First-principles data

| compound | symmetry | system | method | volume per atom [Å^3/atom] | lab value |
|---|---|---|---|---|---|
| Y₇RhPd₄₀Sn₈ | No. 139 | - | r2SCAN meta-GGA | 17.8 | - |
| Pb₅GeTe₆ | No. 12 | - | GFN1-xTB (tight binding) | 28.7 | - |
| CrThS3 | Pnma | - | r2SCAN meta-GGA | 20.8 | - |
| La₂AgIn₃ | No. 25 | - | r2SCAN meta-GGA | 27.6 | - |
| Ag₂Zr(PO₄)₂ | No. 147 | - | r2SCAN meta-GGA | 14.3 | - |
| rubidium auride (RbAu) | No. 221 | - | r2SCAN meta-GGA | 34.4 | volume 34.64 Å³/atom (diffraction) |
| B8 aluminum arsenide | - | under biaxial strain of -2% in the (0001) plane | CHGNet 0.3.0 (machine-learned potential) | 18.3 | unstrained AlAs (F-43m): volume 22.67 Å³/atom (diffraction) |
| C₅As₄ | No. 161 | - | optB88-vdW | 22.7 | - |
| Y3AsTe2 | P-3m1 | -0.75% biaxial strain in the (0001) plane | PET-OMat-S (machine-learned potential) | 27.6 | - |
| Ba₆Mn₅O₁₃ | No. 5 | - | r2SCAN meta-GGA | 15.7 | - |
| Na2SrSe2 | P-3m1 | - | PBEsol+D3(BJ) | 25.9 | - |
| Y₂Sc₂AlN₅ | No. 166 | - | DFT (PBEsol) | 11.8 | - |